* cubic LiZr₂S₄(310) slab (Fd3̄m): r²SCAN+rVV10 work function 4.42 eV
* orthorhombic Cs₂BeSnSe₄ (Fddd): r²SCAN+rVV10 mean Bader basin volume (Cs) 39.9 Å³, mean Bader basin volume (Be) 2.5 Å³, mean Bader basin volume (Sn) 20.1 Å³, mean Bader basin volume (Se) 40.9 Å³
* beta-AgI (P63mc): r²SCAN+rVV10 mean Bader charge (Ag) 0.34 e, mean Bader charge (I) -0.34 e
* Nb2Cr3B4 (P21/c): DFT-r2SCAN volume 9.9 Å³ per atom
* orthorhombic MgZrTa (Cmme): DFT-r2SCAN electrons outside the atoms per formula unit 0.02
* trigonal LaAlSi₂ (P3̄m1): DFT-r2SCAN mean Bader basin volume (La) 22.9 Å³, mean Bader basin volume (Al) 8.5 Å³, mean Bader basin volume (Si) 27.8 Å³
* trigonal Sn₅Ge₄Si₃ (P3m1): DFT-r2SCAN (remark: without LO-TO splitting) top optical phonon 368 cm⁻¹
* tetragonal Ca₂Pt₃CuSb₄ (P4̄m2): DFT-r2SCAN states at the Fermi level 0.31 per eV per atom
* monolayer WS2 on Fe(110): r²SCAN+rVV10 with HSE06 band edges (remark: this method failed a lab check: a barrier's change between two contacts, against spectra) electron barrier 0.779 eV, hole barrier 1.287 eV
* tetragonal TiAlN₂(110) [rock salt (100)] with a hexagonal Sr(101̄1) overlayer, lattice match 3: r²SCAN+rVV10 work of separation 0.762 J/m², shortest distance across 2.65 Å, contact potential 0.121 eV
* CeYGa3 (Cmcm): DFT-r2SCAN states at the Fermi level 0.56 per eV per atom
* tetragonal Ti₂VGa₂ (P4/mbm): DFT-r2SCAN states at the Fermi level 0.43 per eV per atom
* triclinic Ag₁₅InSn₇TcSe₈S₁₆ (P1): r²SCAN+rVV10 largest atomic moment 3.03 μB, magnetisation 0.00 T, lead of parallel spins over the best other order -4 meV per magnetic atom
* rhombohedral CsCo₃Ge₄ (R3̄m): r²SCAN+rVV10 mean surface energy of the equilibrium shape 0.28 J/m², share of the equilibrium shape on its main form of face 80 %, flatness of the equilibrium shape 8.23, elongation of the equilibrium shape 1
* D022 TaPd₃ (I4/mmm): DFT-HSE06 energy of formation -0.62 eV per atom [expt.: formation enthalpy -144.4 kJ/mol (direct synthesis calorimetry at 1473 K)]
* cubic ordered In₀.₇₅Al₀.₂₅Sb (P4̄3m), vacant Sb site: r²SCAN+rVV10 with HSE06 band edges (remark: further charges may be stable) transition level above valence band (+1/-1) 0.38 eV, transition level below conduction band (+1/-1) 0.46 eV
* Sr2PdCu3As4 (P-4m2): DFT-r2SCAN elastic constant (C11) 123 GPa, elastic constant (C12) 60.4 GPa, elastic constant (C13) 68.5 GPa, elastic constant (C33) 130 GPa, elastic constant (C44) 45.1 GPa, elastic constant (C66) 28.1 GPa
* orthorhombic Ca₃Mg₄In₄(110) slab (Immm): DFT-r2SCAN work function 3.22 eV
* orthorhombic Na₃PaO₄ (Fmmm): r²SCAN shifted to the HSE06 gap with spin–orbit coupling onset of direct absorption at 1 per μm 5.19 eV, computed onset above band gap 0.37 eV, onset of direct absorption at 10 per μm 6.22 eV, direct absorption at 589 nm 0.00 per μm, efficiency of an ideal solar cell 0.5 μm thick by direct absorption 0.0 %
* C2H7N3O2 (P-1), at 3 GPa: HSE06+D3(BJ) mean electron mass 2.73 electron masses
* orthorhombic MgRh₂IrSnGe (Pnma): DFT-r2SCAN net moment 0.00 μB per atom
* Fr2CeAgCl6 (Fm-3m): r²SCAN+U computed band gap 2.09 eV
* P2/c ScTaO4(010) on I41/a ZrGeO4(001): r²SCAN+rVV10 with HSE06 band edges valence offset (film less substrate) 0.22 eV, conduction offset (film less substrate) 0.19 eV
* tetragonal RhPt (I4₁/amd): DFT-PBEsol computed band gap 0.00 eV
* weissbergite (TlSbS₂) (P1̄): DFT-PBE electronic permittivity 8.84 [expt.: electronic permittivity 10.732 (300 K, refractive index dispersion)]
* CdP2 (Pna21): DFT-r2SCAN compliances at 0 K (S11) 13.2 1/TPa, compliances at 0 K (S22) 16.4 1/TPa, compliances at 0 K (S33) 16.4 1/TPa, compliances at 0 K (S12) -4.75 1/TPa, compliances at 0 K (S13) -4.11 1/TPa, compliances at 0 K (S23) -5.89 1/TPa
* tetragonal MnCo₂Pt₉ (P4/mmm): DFT-r2SCAN computed band gap 0.00 eV
* Cs3KZn2Sn2 (Pm): DFT-r2SCAN energy of formation -0.25 eV per atom
* Pb(OH)Br (Pnma): DFT-r2SCAN vibrational free energy (50 K) 96 meV/atom, vibrational free energy (100 K) 90 meV/atom, vibrational free energy (200 K) 68 meV/atom, vibrational free energy (298 K) 37 meV/atom, vibrational free energy (600 K) -92 meV/atom, vibrational free energy (1000 K) -317 meV/atom
* orthorhombic Sr₇In₃O₂(100) slab (Cmmm): DFT-r2SCAN surface energy 0.59 J/m²
* Bi4Se3Te3 (R-3m): SevenNet-0 (machine-learned potential) (remark: doubtful: it includes the strain energy of another functional's geometry) energy of formation -0.34 eV per atom
* tetragonal RbCuO(001) slab (I4/mmm): r²SCAN+rVV10 surface energy 0.40 J/m²